Crystal  Space group  System  Functional  Remark  Result  measured
monoclinic V₂Fe₃S₄  Cm  -  MS1  doubtful: it includes the strain energy of another functional's geometry  E_f -0.49 eV atom⁻¹  -
FeCoGaAl  Pmmm  -  r²SCAN+SOC  -  local orbital moment on Fe for spin quantisation along the a axis 0.067 μB; local orbital moment on Al for spin quantisation along the a axis 0.002 μB; orbital moment of Co for c-axis magnetisation 0.041 μB; orbital moment of Al for c-axis magnetisation 0.002 μB  -
EuH  Fm-3m  -  DFT (r2SCAN)  -  ρ_calc 7.19 g/cm^3; E_compound − E_competing phases 39 meV per atom; cohesive energy 2.76 eV atom⁻¹; DOS(EF) 0.47 per eV per atom  -
orthorhombic La₆AgGa₅  Immm  -  DFT (r2SCAN)  -  gallium 4s occupation number per atom 1.2; DOS-weighted average of E − EF over occupied Ga 4s states -5.84 eV; gallium 4p occupation number per atom 2.0; DOS-weighted average of E − EF over occupied Ga 4p states -1.34 eV  -
orthorhombic Y₂HfO₅  Cmcm  -  r²SCAN+rVV10  -  ρ_calc 5.88 g/cm^3; E_compound − E_competing phases 69 meV per atom; cohesive energy 7.56 eV atom⁻¹  -
MgCu2-type YbFe₂  -  -  DFT (r2SCAN)  -  magnetic moment per atom 0.00 Bohr magnetons per atom  -
tetragonal AgZnSbO₄  I4̄  cell parameters taken from AgZnAsO₄  hybrid DFT (HSE06)  -  mean NN distance 1.943 angstrom; mean Sb-site bond distance (CN = 4) 1.871 angstrom  -
hexagonal Ca₃Mg₆SnGeSi₃(112̄1)  P6₃  -  DFT (r2SCAN)  may be polar  surface formation energy 0.97 J/m2  -
tetragonal RhGa₃  P4₂/mnm  -  SCAN  -  E_f -0.46 eV atom⁻¹  formation enthalpy = -179 kJ/mol (by direct synthesis calorimetry)
trigonal HfNb₂VN₄  P3m1  -  DFT-PBEsol  -  E_f -1.36 eV atom⁻¹  -
half-Heusler HfPtSn  -  -  DFT (r2SCAN)  -  highest thickness-shear piezoelectric coupling K² 0.0 %; maximum clamped-film piezoelectric constant e31,f 0.00 C/m2; largest piezoelectric energy harvesting (PEH) figure of merit 0 GPa  -
Rb8SnO6  P63cm  -  r²SCAN+rVV10  -  Vzz at the Sn nucleus 2.69 ×10²¹ V/m²; asymmetry parameter of the electric field gradient at Sn 0.00  -
Ti2NbP2  P4/mbm  -  DFT (r2SCAN)  -  titanium 3d occupation number per atom 3.0; DOS-weighted average of E − EF over occupied Ti 3d states -2.48 eV; niobium 4d occupation number per atom 4.5; DOS-weighted average of E − EF over occupied Nb 4d states -2.56 eV; phosphorus 3p occupation number per atom 3.7; DOS-weighted average of E − EF over occupied P 3p states -4.83 eV  -
BaSr2Te3  P-3m1  -  r²SCAN+rVV10  -  average net Bader charge per Ba atom 1.40 e; average net Bader charge per Sr atom 1.49 e; average net Bader charge per Te atom -1.46 e  -
trigonal Sc₃IrGa₅  P31m  neutral iridium antisite on the scandium site (Ir_{Sc}), 27-site supercell, all Δμ = 0 relative to the elemental phases  hybrid DFT (HSE06)  doubtful: it includes the strain energy of another functional's geometry  E_f 2.51 eV  -
amorphous In14Ge9Sn6Se71  -  -  r²SCAN with HSE06's shift  a learned potential made the glass  index of refraction (n) for 1550 nm light 2.749  -
β-tellurium trioxide  -  substitutional carbon on the oxygen site (C_{O}), chemical potentials set by the host's decomposition products  r²SCAN with HSE06 band edges  further charges may be stable  E_f(q = +3, EF = E_VBM) 0.29 eV; E_f(q = +2, EF = E_VBM) 2.10 eV; E_f(q = +1, EF = E_VBM) 4.65 eV; E_f(q = 0, EF = E_VBM) 7.35 eV; E_f(q = -1, EF = E_VBM) 10.90 eV  -
monoclinic Rb₂WF₇  C2/c  -  r²SCAN+U  -  volume 17.0 A^3/atom  -
sarabauite (CaSb₁₀O₁₀S₆)  -  (001) surface, terminated by O over S  DFT (r2SCAN)  -  surface LUMO depth below the bulk conduction band minimum 0.10 eV; direction-averaged surface stress (tensile positive) -0.2 N/m  -
K2TlCeBr6  P21/c  -  r²SCAN+U  -  on-site magnetic moment m_Ce 1.01 μB  -
TaPdNi2  P4/mmm  -  PET-OMat-S (machine-learned potential)  -  elastic stiffness c44 96.19 GPa; Voigt-Reuss-Hill Poisson ratio ν_VRH 0.395; longitudinal wave velocity of the polycrystalline aggregate 4.569 km/s; transverse sound velocity vt of the polycrystalline aggregate 1.904 km/s; Debye temperature from elastic constants 269.1 K  -
YTiO3F  C2/m  at 300 K  DFT (r2SCAN)  -  lattice thermal conductivity (κl) along [100] 3.8 W/mK; lattice contribution to the b-axis thermal conductivity 6.1 W/mK; κL along c 3.1 W/mK  -
CaAgTeI  R-3m  -  rVV10  -  E_f -1.15 eV atom⁻¹  -
tetragonal FePa₄O₁₀  I4/m  -  hybrid DFT (HSE06)  -  theoretical band gap 0.00 eV  -